DFT results

Task: estimate the PBEsol result for LaVO$_4$ [Pban, No. 50] (remark: doubtful: differences from other cells or methods may come from unequal k-meshes, smearings or other settings).
Answer: mean coefficient of linear thermal expansion at room temperature 7.816 ppm/°C and mean Gruneisen parameter ⟨γ⟩ (300 K) 1.272
Experimentally, LaVO4 (P21/c) has a linear thermal expansion coefficient of 9.74 10⁻⁶/K (303 to 1173 K, high-temperature powder XRD).

Q: What does r2SCAN give for Li$_3$MgGeP$_3$ [C222$_1$, No. 20]?
A: The heat of formation is -0.56 eV/atom.

Q: What does r²SCAN+U give for Bi$_2$NiPtO$_6$ [R3, No. 146]?
A: The bandgap pressure coefficient α$_P$ is 15.4 meV/GPa, the calculated hydrostatic deformation potential of the gap (dE_g/dlnV) is -1.83 eV, the calculated slope of the minimum direct gap vs. ln(V/V$_0$) is -1.82 eV, the volume dependence of the magnetic moment, ∂ln m/∂ln V is 0.05 and the bulk modulus −V(∂P/∂V) is 118 GPa.

Q: What does r²SCAN+U give for NiPd3O6 [Cmmm]?
A: The energy above the convex hull is 0.0 meV atom⁻¹ and the density ρ is 7.21 g/cc.

Task: estimate the r2SCAN result for Ga$_8$Ge [Fmmm, No. 69].
Answer: magnetic moment per atom 0.00 μB per atom

Task: estimate the r²SCAN+rVV10 with HSE06 band edges result for Bi on Ca's site in Ca2Bi2Se5 [P-3m1] (remark: further charges may be stable).
Answer: ε(+/0) − E$_v$ 1.44 eV and E$_c$ − ε(+/0) 0.01 eV

Q: What does r2SCAN give for La$_3$In [I4/mmm, No. 139]?
A: The unscreened Drude plasma frequency ħω_p is 3.86 eV, the lowest principal unscreened plasma frequency is 3.72 eV, the lowest volume plasmon energy E$_p$ is 9.80 eV, the plasmonic figure of merit −ε′/ε″ at 633 nm is 0.51, the opaque-surface solar absorptance α$_{sol}$ is 33 % and the visible transmittance T$_{vis}$ at a film thickness of 10 nm is 20 %.

Task: estimate the r²SCAN with HSE06 band edges result for the ZrRu/diamond(110) interface (remark: this method failed its lab check).
Answer: n-type Schottky barrier 4.31 eV and p-type Schottky barrier 0.99 eV

Q: What does r2SCAN give for Sr$_2$Ni$_3$RhSb$_4$ [P-4m2, No. 115]?
A: The bare plasma frequency ω$_{pl}$ is 3.79 eV, the Fermi velocity v$_F$ (rms) is 4.23 ×10⁵ m/s, the figure of merit ρ$_{0λ}$ is 15.7 ×10⁻¹⁶ Ω m², the ħω_p,min is 2.06 eV, the Drude plasma energy (maximum over directions) is 4.40 eV and the product of bulk resistivity and mean free path (ρ$_{0λ}$) along the optimal axis is 11.8 ×10⁻¹⁶ Ω m².

Q: What does r²SCAN+rVV10, at 300 K with vibrations give for AlSb?
A: The phonon-corrected volume V at room temperature from the r2SCAN meta-GGA is 29.36 Å3/atom.
In the lab, it shows a volume of 28.86 Å³/atom (diffraction).

Task: estimate the r2SCAN result for CsCl-type CsF [Pm-3m].
Answer: heat of formation -2.78 eV/atom
As measured, CsF (Fm-3m) has a formation enthalpy of -554.8 kJ/mol (298 K, thermochemical table).

Q: What does r2SCAN give for Ti$_8$PdZn$_3$(100) surface [P4/mmm, No. 123] (top layer a half-occupied layer of Ti$_4$Zn$_2$, then Ti$_4$PdZn)?
A: The surface energy σ is 2.19 J/m2.

Task: estimate the r²SCANh result for K$_2$CdTiSe$_4$ [I-42m, No. 121] (remark: without LO-TO splitting).
Answer: ω$_{max}$(Γ) 324 cm^-1

Task: estimate the r2SCAN result for Zr$_2$W$_3$Si$_4$ [P2$_1$/c, No. 14].
Answer: elastic modulus c$_{44}$ 97.3 GPa, elastic modulus c$_{55}$ 105 GPa, elastic modulus c$_{66}$ 128 GPa, elastic modulus c$_{15}$ -3.0 GPa, elastic modulus c$_{25}$ -2.1 GPa and elastic modulus c$_{35}$ 12.3 GPa

Q: What does r2SCAN give for SrCaPd$_2$Zn$_2$ [P-3m1, No. 164]?
A: The volume per atom is 22.4 Å3/atom.

Q: What does r²SCAN+SOC give for Sr$_2$BiRuO$_6$ [P2$_1$/c, No. 14]?
A: The magnetocrystalline anisotropy energy per unit volume is 0.20 MJ/m³ and the magnetocrystalline energy is 0.17 meV per magnetic atom.

Q: What does r2SCAN give for Ba$_2$BiCmO$_6$ [P2$_1$/c, No. 14]?
A: The volume per atom is 16.5 Å3/atom.

Task: estimate the r²SCAN with the gap of HSE06, with independent particles result for Al$_3$Ti$_4$Ta$_2$NbO$_{20}$ [Cm, No. 8] (gap: HSE06).
Answer: thickness for OD 3 at 193 nm 89 nm, thin-film refractive index (n) at λ = 193 nm 2.18 and 193 nm k value of the film 1.18

Q: What does r²SCAN+rVV10 give for Sr2GeP2 [P21/c]?
A: The energy above the convex hull is 20 meV atom⁻¹, the cohesion energy is 4.04 eV/atom and the density ρ is 4.00 g/cc.

Task: estimate the r2SCAN result for HfZr$_2$Ru$_3$ [P4/mmm, No. 123].
Answer: mean Bader charge on hafnium atoms 1.57 e, mean Bader charge on zirconium atoms 1.56 e and mean Bader charge on ruthenium atoms -1.56 e

Q: What does HSE06+SOC give for n-type carriers in Bi$_2$S$_3$ [R-3c, No. 167]?
A: The thermoelectric power at room temperature and a carrier density of 1e+18 cm⁻³ is -610 μV/K, the thermoelectric power at room temperature and a carrier density of 1e+19 cm⁻³ is -412 μV/K, the thermoelectric power at room temperature and a carrier density of 1e+20 cm⁻³ is -218 μV/K and the thermoelectric power at room temperature and a carrier density of 1e+21 cm⁻³ is -61 μV/K.

Q: What does r2SCAN give for SnIrSe [P2$_1$/c, No. 14]?
A: The largest ω$_{LO}$ among the polar modes is 258 cm^-1.

Q: What does r2SCAN give for LaNiIr$_2$ [R-3m, No. 166]?
A: The average atomic basin volume of lanthanum from Bader analysis is 18.9 Å^3, the average atomic basin volume of nickel from Bader analysis is 12.0 Å^3 and the average atomic basin volume of iridium from Bader analysis is 19.2 Å^3.

Task: estimate the r²SCAN with HSE06 band edges result for the Tl/InGaAs$_2$(001) interface (remark: this method failed a lab check: a barrier's change between two contacts on one III–V crystal; this method failed a lab check: a barrier's change between two nitrides or other such compounds on Si or Ge).
Answer: n-type Schottky barrier -0.03 eV and p-type Schottky barrier 0.55 eV

Q: What does r²SCAN+U give for CuRh2O4 [Fd-3m]?
A: The ε$_1$ at 633 nm is 8.0 and the imaginary part of the dielectric function at 633 nm is 3.9.

Task: estimate the r2SCAN result for Ba2ZnMoO6 [Fm-3m].
Answer: density ρ 6.62 g/cc, E$_{compound}$ − E$_{competing}$ phases -6 meV atom⁻¹ and cohesion energy 5.41 eV/atom

Task: estimate the HSE06 result for AgInGa$_2$As$_2$S$_2$ [Pmm2, No. 25].
Answer: calculated bandgap 0.93 eV

Task: estimate the r²SCAN+rVV10 with HSE06 band edges result for the MgI$_2$(0001)/K$_3$P(0001) heterointerface.
Answer: valence band step from K$_3$P to MgI$_2$ -3.68 eV and conduction band step from K$_3$P to MgI$_2$ -0.413 eV

Q: What does r2SCAN give for a B interstitial defect in RuSi$_2$ [Cmce, No. 64] (remark: may include the filling of a band)?
A: The B binding energy (one added atom) is -3.37 eV.

Task: estimate the r2SCAN result for Hf6Co16Ge7 [Fm-3m].
Answer: N(E$_F$) with SOC 0.38 per eV per atom

Task: estimate the Boltzmann equation in the hybrid HSE06 result for β-Cu2V2O7 [C2/c] (temperature: 300).
Answer: average phonon broadening relative to mode frequency at room temperature from the BTE with the HSE06 hybrid functional 3.96 % and wave-like tunneling fraction of κ$_L$ at room temperature from the Boltzmann transport equation with HSE06 26.89 %

Q: What does r²SCAN+SOC give for hole carriers in SrYAl$_3$O$_7$ [Cmm2, No. 35] (remark: The holes are so heavy that they may hop rather than move in bands, which the calculation assumes)?
A: The max. power factor/τ (T = 300 K) is 6.8 ×10¹⁰ W/(m K² s), the max. power factor/τ (T = 600 K) is 11 ×10¹⁰ W/(m K² s) and the max. power factor/τ (T = 900 K) is 14 ×10¹⁰ W/(m K² s).